Computed values

crystal; space group; case; experiment; method; remark; theoretical bandgap [eV]
CsCa(CO3)2; C2/c; -; -; HSE06 hybrid DFT; -; 0.00
ordered CdI₀.₂₅Br₁.₇₅; #6; -; -; rVV10; doubtful: it relaxed to a cell whose proportions differ from the given one's by over 8%; 1.78
CsMoHP₂O₉; #14; -; -; HSE06 hybrid DFT; -; 4.79
C₂H₂AgN₃; #2; -; -; r²SCAN+rVV10; -; 3.67
La2CuInSe4; Cmcm; -; -; r²SCAN+rVV10; -; 0.93
RuAsSe; P21/c; -; -; B1WC; -; 1.41
BaTeSe₂; #99; +2% biaxial strain in the (001) plane, other dimensions held; -; HSE06 hybrid DFT; -; 0.00
Ca2V2O7; P-1; +2% biaxial strain in the (001) plane; unstrained Ca2V2O7 (P-1): band gap 2.67 eV (powder, UV-visible absorption edge); TASK; -; 3.50